DFT results

| Compound | Space group | System | experiment | Functional | Remark | Result |
|---|---|---|---|---|---|---|
| A15 AuTi3 | - | - | - | RPBE | - | magnetization M 0.0 μB per atom |
| trigonal Co2ZrP2 | P-3m1, no. 164 | under 3 GPa pressure | - | DFT-r2SCAN | - | density of electronic states g(E) within roughly 0.2 eV on either side of the Fermi level 0.800 states/eV per atom |
| BaHgSiS4 | Ama2 | - | - | r²SCAN + SOC | - | SOC-induced valence-band spin splitting 0.00 meV; SOC-induced conduction-band spin splitting 0.00 meV; spin-splitting parameter α of the conduction band 0.09 eV Å |
| hexagonal Al5InSr2Ba3 | P-6m2, no. 187 | - | - | DFT-r2SCAN | - | intraband plasma frequency 1.92 eV; r.m.s. Fermi speed 2.62 ×10⁵ m/s; figure of merit ρ_0λ 40.3 ×10⁻¹⁶ Ω m²; lowest Drude plasma frequency 1.85 eV; maximum plasma frequency 1.95 eV; best-axis ρλ 38.0 ×10⁻¹⁶ Ω m² |
| Bi2Fe4O9 | Pbam | - | ordered moment = 3.52 μB (single crystal, for Fe, 15 K, single-crystal neutron diffraction) | DFT-HSE06 | - | highest magnetic moment on any atom 3.99 μB; saturation magnetization 0.00 T; ferromagnetic stabilization energy relative to the lowest competing magnetic order -186 meV per magnetic atom |
| HP-clinoenstatite MgSiO3 | - | cerium substituting for magnesium, 4e Wyckoff site, (x, y, z) = (0, 0.73, 0.25) | - | r²SCAN with HSE06 band edges | - | (+2/+1) charge transition level above the VBM 2.08 eV; (+2/+1) charge transition level below the CBM 4.56 eV; (+1/−1) charge transition level above the VBM 5.99 eV; (−1/−3) charge transition level above the VBM 6.33 eV |
| tetragonal GaPd2Zr2Sb | I-42d, no. 122 | evaluated at temperature T = 600 K | - | DFT-r2SCAN | - | third- to second-order force ratio F_3/F_2 in percent at classical thermal displacements 20; 100 × τ_4ph⁻¹/τ_total⁻¹ for heat-carrying modes 8; off-diagonal contribution to lattice thermal conductivity in percent 5 |
| triclinic Ti2ON2 | P1, no. 1 | - | - | r²SCAN shifted to the HSE06 gap | - | calculated optical absorption onset relative to E_g 0.47 eV; photon energy at which the direct absorption coefficient reaches 10 μm⁻¹ 2.96 eV; linear absorption coefficient (direct transitions, 589 nm) 0.084 per μm; theoretical maximum power conversion efficiency of a 0.5 μm thick solar cell from direct absorption 12.1 % |
| LaTaO4(100) (P21/c)/YScO3(001) (Pnma) junction, fit 2 | - | - | - | r²SCAN+rVV10 | - | W_sep 1.68 J m⁻²; minimum interfacial distance 2.26 Å; interface dipole (ID) -0.673 eV |
| tetragonal Cu2Pt9Ta | P4/mmm, no. 123 | - | - | HSE12 | - | density of electronic states g(E) within roughly 0.4 eV on either side of the Fermi level 0.576 states/eV per atom |
| tetragonal BeAg2GeS4 | I-4, no. 82 | germanium vacancy, growth conditions giving the lowest defect formation energy | - | r²SCAN with HSE06 band edges | further charges may be stable | energy of formation for net charge +2 with the electron chemical potential at the VBM 0.74 eV; energy of formation for net charge +1 with the electron chemical potential at the VBM 1.59 eV; energy of formation for net charge 0 with the electron chemical potential at the VBM 2.40 eV; energy of formation for net charge -1 with the electron chemical potential at the VBM 3.93 eV; energy of formation for net charge -2 with the electron chemical potential at the VBM 5.55 eV; energy of formation for net charge -3 with the electron chemical potential at the VBM 7.96 eV |
| Sc5Ru4In | P4/mmm | - | - | DFT-r2SCAN | - | indium electric field gradient (V_zz) -4.67 ×10²¹ V/m²; electric field gradient asymmetry η at the indium nucleus 0.00; In quadrupolar coupling constant C_Q (absolute value) 87.2 MHz; frequency of the uppermost In NQR line 14.5 MHz |
| Ca2P2Se6 | P21/c | - | - | DFT-r2SCAN | - | Fröhlich coupling constant α for electrons 2.46; electron polaron binding energy 59 meV; electron polaron mass 2.9 m0; averaged LO-phonon energy E_LO 23 meV |
| tetragonal SnAlCuTe4 | I-4, no. 82 | - | - | DFT-r2SCAN | - | lowest Γ-point phonon frequency excluding acoustic modes (imaginary reported as negative) 55.12 cm-1 |
| monoclinic Y6SiTe5 | C2/m, no. 12 | - | - | r²SCAN+rVV10 | - | intraband plasma frequency 3.28 eV; r.m.s. Fermi speed 4.95 ×10⁵ m/s; figure of merit ρ_0λ 23.6 ×10⁻¹⁶ Ω m²; lowest Drude plasma frequency 3.10 eV; maximum plasma frequency 3.44 eV; best-axis ρλ 21.9 ×10⁻¹⁶ Ω m² |
| tetragonal Li8N2Te | I41md, no. 109 | - | - | DFT-r2SCAN | - | Fröhlich coupling constant α for electrons 1.72; electron polaron binding energy 84 meV; electron polaron mass 0.86 m0; hole Fröhlich coupling constant 3.13; hole polaron stabilization energy 153 meV |